Simulation summary

## Sc3HfIn4 [Pmma]
r2SCAN results
free-carrier plasma frequency: 2.68 eV
rms Fermi velocity ⟨v_F²⟩^(1/2): 3.42 ×10⁵ m/s
λ × ρ_0: 27.0 ×10⁻¹⁶ Ω m²
minimum unscreened plasma frequency: 2.42 eV
highest plasma frequency ω_p in any direction: 2.93 eV
resistivity scaling figure of merit ρλ for the best axis: 24.4 ×10⁻¹⁶ Ω m²

## Ca2RhF8 [C2/m]
r2SCAN shifted to the HSE06 gap results
RI (long-wavelength limit): 1.63
optical dielectric constant: 2.66
n(589 nm): 1.72
long-wavelength birefringence: 0.135
refractive-index anisotropy at 589 nm: 0.315
energy at which direct absorption first reaches 1 per micrometre: 2.28 eV

## NbV2CrN4 [C2/m, no. 12]
PBEsol+DMFT results
maximum long-time d-shell magnetic moment in the paramagnetic phase: 2.133 μ_B
largest equal-time local magnetic moment of any d shell: 2.571 μ_B

## Pt3SrBa3 [R-3, no. 148]
r2SCAN results
nearest-neighbour Pt–Pt distance: 3.04 Å
shortest Sr–Pt bond length: 3.06 Å
shortest Ba–Pt bond length: 3.14 Å

## C2/m Ni3Sn4(20-1) on P63/mmc Sc2O2S(0001)
r2SCAN+rVV10 with HSE06 band edges results
remark: this method failed a lab check: a barrier's change between two metals on one substrate
electron Schottky barrier: 1.03 eV
hole Schottky barrier: 2.22 eV

## Ta2AgNaN4 [P1, no. 1], pressurized to 8 GPa
HSE06 results
calculated band gap E_g: 2.42 eV

## BSiSbN4 [R3, no. 146]
PBEsol results
cell volume per atom: 14.7 A^3/atom

## InZnZrMg [Pmmm, no. 47]
r2SCAN results
free-carrier plasma frequency: 4.34 eV
rms Fermi velocity ⟨v_F²⟩^(1/2): 6.32 ×10⁵ m/s
λ × ρ_0: 17.8 ×10⁻¹⁶ Ω m²
minimum unscreened plasma frequency: 4.25 eV
highest plasma frequency ω_p in any direction: 4.41 eV
resistivity scaling figure of merit ρλ for the best axis: 16.6 ×10⁻¹⁶ Ω m²

## Hg2GeI6 [C2/m, no. 12]
r2SCAN+rVV10 results
shortest Hg–I bond length: 2.75 Å
shortest Ge–I bond length: 2.97 Å

## Sr2CN2Cl2 [C2/m, no. 12], small electron polaron
r2SCAN results
polaron self-trapping energy: 0.72 eV
depth of the level below the bottom of the conduction band: 3.05 eV
lattice distortion energy: 2.33 eV
activation energy for hopping: 0.72 eV

## Ni63Ta37 amorphous alloy (at.%)
r2SCAN results
remark: a learned potential made the glass
mass density: 13.008 g/cc
average coordination number: 12.251
mean bond length ⟨d⟩: 2.660 Å
formation energy E_f: -0.151 eV per atom

## Pd2CuV [P4/mmm, no. 123]
r2SCAN+SOC results
cell volume per atom: 13.6 A^3/atom

## Sc3HfZr4N8 [R-3m]
r2SCAN results
free-carrier plasma frequency: 6.37 eV
rms Fermi velocity ⟨v_F²⟩^(1/2): 8.41 ×10⁵ m/s
λ × ρ_0: 10.7 ×10⁻¹⁶ Ω m²
minimum unscreened plasma frequency: 5.81 eV
highest plasma frequency ω_p in any direction: 6.63 eV
resistivity scaling figure of merit ρλ for the best axis: 9.99 ×10⁻¹⁶ Ω m²

## AuPdLa [Cmcm, no. 63]
r2SCAN results
volume-normalized absorption cross section of a small nanosphere in water (400–700 nm): 18 μm²/μm³
volume-normalized absorption cross section of a small nanosphere in water (700–1350 nm): 7.1 μm²/μm³

## CuNiRuTi3 [P4mm, no. 99]
r2SCAN results
cell volume per atom: 14.0 A^3/atom

## Ca4LaO10B3 [Cm, no. 8], oxygen vacancy, site at 0.17 0 0.08, multiplicity 2, Wyckoff letter a
r2SCAN with HSE06 band edges results
double donor level (+2/+1) above E_v: 2.89 eV
double donor level (+2/+1) below E_c: 3.17 eV
donor level (+1/0) above E_v: 4.58 eV
donor level (+1/0) below E_c: 1.48 eV
acceptor level (0/−1) above E_v: 5.39 eV
acceptor level (0/−1) below E_c: 0.67 eV

## CuSnF6 [P-1]
PBEsol results
cell volume per atom: 13.6 A^3/atom
lab value: volume = 13.44 Å³/atom (diffraction)

## BiAlRbH [R3m, no. 160]
PBEsol results
cell volume per atom: 28.3 A^3/atom

## Ba2InGa4Sn3 [P-4m2]
r2SCAN results
CIE 1976 lightness: 82
a* coordinate in CIELAB color space: -2
b* (CIELAB color): -1
chroma C*: 3

## Ni3MnY2Ge4 [P-4m2, no. 115]
r2SCAN results
shortest Ni–Ge bond length: 2.34 Å
shortest Mn–Ge bond length: 2.48 Å
shortest Y–Ge bond length: 3.06 Å

## c-BN, complex of a sulfur atom occupying a nitrogen lattice site and a nitrogen vacancy
HSE06 results
remark: S_N–v_N(0) can rearrange into a lower defect; S_N–v_N can rearrange into a lower defect
spin magnetic moment in the 0 charge state: 0 μ_B

## WTiN3 [P2/m, no. 10]
r2SCAN results
ρ: 8.92 g/cc
cohesive energy: 6.41 eV per atom
N(E_F): 0.07 per eV per atom

## CaSrAs2 [P-62m, no. 189]
r2SCAN with spin–orbit coupling results
remark: The undoped crystal's own electrons and holes change the coefficient by 10 μV/K or more up to 10¹⁸ per cm³ at 300 K, up to 10¹⁹ at 600 K and up to 10²⁰ at 900 K, and the second set's often at heavier doping and lower temperature too. Those values, of which some even have their sign reversed, hang on the gap, and on giving electrons and holes the same relaxation time. r2SCAN usually makes a gap too narrow. HSE06 gives these bands a gap of 0.57 eV
electrical conductivity per relaxation time σ/τ of the undoped material at 300 K: 0.023 ×10¹⁸ per Ω m s
electrical conductivity per relaxation time σ/τ of the undoped material at 600 K: 0.84 ×10¹⁸ per Ω m s
electrical conductivity per relaxation time σ/τ of the undoped material at 900 K: 3.4 ×10¹⁸ per Ω m s

## U2CuSb4 [P-4m2]
r2SCAN results
N(E_F) with SOC: 0.60 per eV per atom

## La2BaO4 [Fd-3m, no. 227], chlorine atom occupying an oxygen lattice site, in the growth environment that most promotes this defect
r2SCAN with HSE06 band edges results
remark: further charges may be stable
E_form (E_F at midgap): -0.26 eV

## InBa8Ge2 [C2/m, no. 12]
r2SCAN results
largest sphere-integrated spin magnetic moment: 0.23 μ_B

## Au6ZnBi [P4/mmm]
r2SCAN results
maximum ρλ over the transport axes: 15.4 ×10⁻¹⁶ Ω m²

## Ba2GdNbO6 [Fm-3m]
r2SCAN results
energy above the ground-state hull: 5 meV per atom
cohesive energy: 6.50 eV per atom
ρ: 6.67 g/cc

## I4/m Ga2Te5(121) on Pbam PbZrO3(001)
r2SCAN+rVV10 results
work of separation: 0.71 J/m^2
shortest film–substrate distance: 1.87 Å
interfacial dipole energy: 0.99 eV

## CuCo2Ti [Fm-3m, no. 225]
r2SCAN results
enthalpy of formation: -0.09 eV per atom

## film of tetragonal NbAs(101) on trigonal BaZnO2(10-10)
r2SCAN+rVV10 results
remark: this method failed a lab check: work of separation
work of separation: 2.08 J/m^2

## AlSiS [R-3m, no. 166]
r2SCAN with spin–orbit coupling results
remark: The undoped crystal's own electrons and holes change the coefficient by 10 μV/K or more up to 10¹⁸ per cm³ at 900 K, and the second set's often at heavier doping and lower temperature too. Those values hang on the gap, and on giving electrons and holes the same relaxation time. r2SCAN usually makes a gap too narrow. HSE06 gives these bands a gap of 1.47 eV
undoped electrical conductivity over relaxation time along the a axis at 600 K: 0.00033 ×10¹⁸ per Ω m s
undoped electrical conductivity over relaxation time along the a axis at 900 K: 0.020 ×10¹⁸ per Ω m s
intrinsic c-axis conductivity normalised by the relaxation time τ at 600 K: 9.3e-05 ×10¹⁸ per Ω m s
intrinsic c-axis conductivity normalised by the relaxation time τ at 900 K: 0.0056 ×10¹⁸ per Ω m s